Computed values

Formula & Symmetry & Method & Remark & Formation energy [eV per atom] & experiment \\
\hline
Fe$_{9}$Nb$_{2}$Zr & R$\bar{3}$m & DFT (r2SCAN) & - & -0.04 & - \\
AlGa$_{3}$N$_{2}$P$_{2}$ & R3m & hybrid DFT (HSE06) & - & -0.33 & - \\
AgAlMg$_{4}$ & I422 & BEEF-vdW & - & -0.05 & - \\
O$_{32}$PoSr$_{16}$Zr$_{7}$ & P$\bar{1}$ & r²SCAN0 & - & -3.27 & - \\
CuMg$_{2}$ & Fddd & MS2 & - & -0.08 & formation enthalpy -28.65 kJ/mol (calorimetry) \\
half-Heusler CdLiSb & - & r²SCAN+rVV10 & - & -0.45 & - \\
InOY$_{3}$ & P6$_{3}$/mmc & MACE-MPA-0 (machine-learned potential) & - & -1.47 & - \\
MgZr$_{8}$ & I4/mmm & DFT (r2SCAN) & - & 0.05 & - \\
LaSb$_{5}$Y$_{4}$ & Immm & r²SCAN+rVV10 & - & -1.42 & - \\
VW2C2 & Immm & DFT-PBEsol & - & -0.22 & - \\
Br$_{4}$CeK & C2/m & r²SCAN+rVV10 & - & -2.06 & - \\
LaSiAsO6 & P312 & DFT (r2SCAN) & - & -2.65 & - \\
PdTaZr$_{2}$ & P4/mmm & DFT (r2SCAN) & - & -0.31 & - \\
C11H10N2O5S & P-1 & r²SCAN+rVV10 & - & -0.28 & - \\
HfN$_{2}$Sc$_{2}$ & R$\bar{3}$m & hybrid DFT (HSE06) & doubtful: it includes the strain energy of another functional's geometry & -1.59 & - \\
B$_{2}$Ta$_{3}$ & P4/mbm & DFT (r2SCAN) & - & -0.74 & - \\
NiPtSc$_{2}$ & Fm$\bar{3}$m & DFT (r2SCAN) & - & -0.91 & - \\
Mg$_{2}$Mn$_{4}$SSe$_{4}$Te & Cm & DFT-PBEsol & - & -0.50 & - \\
Mn$_{2}$O$_{6}$Sr & P$\bar{3}$1m & r²SCAN+U & - & -1.88 & - \\
La$_{3}$ScTe$_{6}$ & Pnnm & r²SCAN+rVV10 & - & -1.79 & - \\
P$_{3}$Sr$_{2}$U & C2/m & r²SCAN+rVV10 & - & -1.32 & - \\
EuZn & Pm$\bar{3}$m & DFT (r2SCAN) & - & -0.29 & - \\
Zn4Si2O7(OH)2·H2O & Imm2 & vdW-DF3-opt2 & - & -1.82 & formation enthalpy -3865 kJ/mol for Zn4Si2H4O10, or -2.003 eV/atom (298.15 K, melt solution calorimetry) \\
As$_{2}$CaIn$_{2}$ & P6$_{3}$/mmc & DFT (r2SCAN) & - & -0.78 & - \\